When B on Ge's site in Sr3Ge2B6O16 (P-1) is calculated with HSE06 (remark: further charges may be stable), the (+1/0) donor level above the valence band is 0.64 eV, the (+1/0) donor level below the conduction band is 5.97 eV, the (0/-1) acceptor level above the valence band is 1.17 eV and the (0/-1) acceptor level below the conduction band is 5.44 eV.

When LaAlBi2 (P6/mmm, hexagonal) is calculated with r²SCAN+rVV10, the λ at the reflectance dip is 500 nm and the reflectivity at the bottom of the spectral dip is 49 %.

When interstitial Si (Si_i) in Ga2SiSe (I-42d, tetragonal) is calculated with r²SCAN with HSE06 band edges, the unpaired-spin count for q = +2 is 0.00, the unpaired-spin count for q = +1 is 1, the unpaired-spin count for q = 0 is 0.00, the unpaired-spin count for q = -1 is 1 and the unpaired-spin count for q = -2 is 0.00.

We ran r²SCAN with spin–orbit coupling on electrons in the conduction band of BaO2 (Cmce, orthorhombic) and found that its thermopower at 900 K for a doping level of 1e+18 cm⁻³ is -799 μV K⁻¹, its thermopower at 900 K for a doping level of 1e+19 cm⁻³ is -601 μV K⁻¹, its thermopower at 900 K for a doping level of 1e+20 cm⁻³ is -402 μV K⁻¹ and its thermopower at 900 K for a doping level of 1e+21 cm⁻³ is -201 μV K⁻¹.

When hexagonal perovskite BaNiO3 is calculated with HISS+SOC (remark: without LO-TO splitting), the highest phonon wavenumber at q = 0 (without LO–TO splitting) is 701 1/cm.

When an O-site vacancy (VO) in monoclinic BaBiO3 (C2/m, monoclinic) (8j site at (0.04, 0.26, 0.3)) is calculated with r²SCAN with HSE06 band edges (remark: further charges may be stable), the (+2/+1) double donor level above the valence band is 0.67 eV, the (+2/+1) double donor level below the conduction band is 0.01 eV, the (+1/0) donor level above the valence band is 0.68 eV and the (+1/0) donor level below the conduction band is 0.00 eV.

We ran r²SCAN+D3(BJ)-ATM on C6H2Br2N2O (P2_12_12_1, orthorhombic) and found that its average volume per atom is 14 Å3/atom. In experiments on it, the volume is 13.87 Å³/atom (200 K, diffraction).

When PdAu2In (P4/mmm) is calculated with PBEsol, the near-Fermi-level density of states (DOS, window half-width ≈ 0.2 eV) is 0.423 states/eV per atom, the avg. Fermi velocity vF is 7.026 10⁵ m/s, the Voigt–Reuss–Hill shear modulus is 30.87 GPa, the polycrystalline Young's modulus (Hill) is 86.87 GPa, the c11 is 182.9 GPa and the c12 is 138.3 GPa.

We ran r²SCAN+rVV10 on a neutral Cl vacancy in TaPNCl7 (P21/c) (site 4e at 0.21 0.0 0.41, Cl-rich) and found that its unrelaxed E_form is 2.57 eV and its total magnetic moment change ΔM is 1 Bohr magnetons.

We ran r2SCAN on AuCd3 (P63cm) and found that its interband part of Im ε(ω) at a photon energy of 3 eV is 7.1 and its interband part of Im ε(ω) at a photon energy of 5 eV is 1.8.

We ran r²SCAN+rVV10 on NH4V3O8 (P21/m) and found that its distance to the convex hull is 24 meV atom⁻¹, its atomisation energy per atom is 5.12 eV atom⁻¹ and its density ρ is 3.08 g cm⁻³. In experiments on it, the density is 3.03 g/cm³ (powder).

We ran PET-OMat-S (machine-learned potential) on Ta8NiC4S8 (R-3m) (-0.5% biaxial strain in the (0001) plane) and found that its average volume per atom is 15 Å3/atom.

We ran r²SCAN with spin–orbit coupling on ZrFe2P2 (P-3m1, trigonal) and found that its magnetocrystalline anisotropy K is 0.36 MJ/m³ and its E_MCA is 0.083 meV per magnetic atom.

We ran r²SCAN+rVV10 on RbK3Lu3HfO7N (Pmc2_1, orthorhombic) and found that its density ρ is 7.08 g cm⁻³, its energy relative to competing phases is 18 meV atom⁻¹ and its atomisation energy per atom is 5.87 eV atom⁻¹.

We ran r²SCAN+rVV10 on TlInSe2 (110) [I4/mcm]/BAs (111)B [F-43m] and found that its work of interfacial separation is 0.552 J m⁻² and its closest atomic contact across the interface is 2.43 Å.

When MgCdMnTe3 (P3m1, trigonal) is calculated with r²SCAN+rVV10, the CBM effective mass is 1.50 mₑ.

We ran r²SCAN with HSE06's shift on a-Ge–Te–S (28 at.% Ge, 47 at.% Te and 25 at.% S) (remark: a learned potential made the glass; this method failed a lab check: Tauc gap, between like materials) and found that its calculated Eg (Tauc) is 0.835 eV.

When Cs2ZnGe3Te8 (P212121) (on the r2SCAN+rVV10 structure) is calculated with G0W0 from r²SCAN, the calculated direct band gap is 1.40 eV. Experiment gives it a band gap of 1.07 eV (orthorhombic).

We ran r2SCAN on TbAuSn (P6_3mc, hexagonal) (remark: 4f levels left out) and found that its calculated E_gap is 0.0 eV.

When Rb3Mn2I2Br5 (I4/mmm) is calculated with r²SCAN+U+rVV10 shifted to the HSE06 gap, the photon energy at which the direct absorption coefficient reaches 1 μm⁻¹ is 4.42 eV, the calculated onset energy in excess of the band gap Eg is 0.31 eV, the photon energy at which the direct absorption coefficient reaches 10 μm⁻¹ is 4.79 eV, the optical absorption coefficient for vertical transitions at a wavelength of 589 nm is 0.00 per μm and the theoretical maximum power conversion efficiency of a 0.5 μm thick solar cell from direct absorption is 0.0 %.

When attakolite (CaMnAl4SiO3(PO4)3(OH)5) is calculated with r²SCAN+U, the shear modulus G is 68.6 GPa, the Young's modulus is 170 GPa, the Poisson ratio is 0.24, the density ρ is 3.27 g cm⁻³, the bulk modulus is 109 GPa and the A^U is 0.27.

We ran PBEsol on Nb3Mo3AgAl (R3) and found that its c33 is 286.5 GPa, its c44 is 102.3 GPa, its Poisson's ratio (Hill) is 0.330, its vL (polycrystal) is 5.875 km s⁻¹, its isotropic aggregate VS is 2.962 km s⁻¹ and its Debye temperature ΘD from the average sound velocity is 391.1 K.

We ran r2SCAN on LiNi2Si (Fm-3m) and found that its stiffness coefficient c11 is 202 GPa, its stiffness coefficient c12 is 148 GPa and its stiffness coefficient c44 is 126 GPa.

We ran r2SCAN on ScAgGa (P63/mmc) and found that its main component Vzz of the EFG tensor at Ga is 10.9 ×10²¹ V/m², its quadrupole asymmetry parameter for gallium is 0.00, its size of the Ga NMR quadrupolar coupling CQ is 45.3 MHz and its max. NQR freq. (Ga) is 22.6 MHz.

We ran HSE06 on LaYGeN2O2 (P3m1, trigonal) and found that its ΔEf is -1.8 eV atom⁻¹.

When NaLi2MoF6 (R-3, rhombohedral) ([0001] axis strained uniaxially by +1.5%) is calculated with PBEsol, the average volume per atom is 12 Å3/atom.

We ran r²SCAN+rVV10 with HSE06 band edges on substitutional Mg on the Al site (MgAl) in defect chalcopyrite CdAl2Te4 (I-4, tetragonal) (Wyckoff site 2c, atomic coordinates 0, 0.5, 0.25) (remark: further charges may be stable) and found that its PL band width W(300 K) for electron capture by the 0 state is 0.37 eV.

We ran r²SCAN+D4 on Li4Cu2Te3 (P-3m1, trigonal) and found that its ΔEf is -0.7 eV atom⁻¹.

We ran r²SCAN+rVV10 on C8H8CdN6S2 (P21/c) and found that its stiffness coefficient c11 is 35.7 GPa, its stiffness coefficient c12 is 9.6 GPa, its stiffness coefficient c13 is 9.6 GPa, its stiffness coefficient c22 is 27.1 GPa, its stiffness coefficient c23 is 11.8 GPa and its stiffness coefficient c33 is 22.4 GPa.

When an atomically thin sheet of VS2 (at the lattice parameters of TaS2) is calculated with SevenNet-0 (machine-learned potential), the lowest zone-center optical phonon frequency (negative if imaginary) is 60.14 1/cm.

We ran r2SCAN on BaAsTeO6 (P312, trigonal) (remark: has imaginary modes) and found that its largest imaginary phonon frequency is -493 1/cm.

We ran mBJ on Cu2NbVO6 (R3, rhombohedral) (-4.5% strain along [0001], no Poisson relaxation) (remark: doubtful) and found that its harmonic mean of the directional hole effective masses is 3.522 mₑ.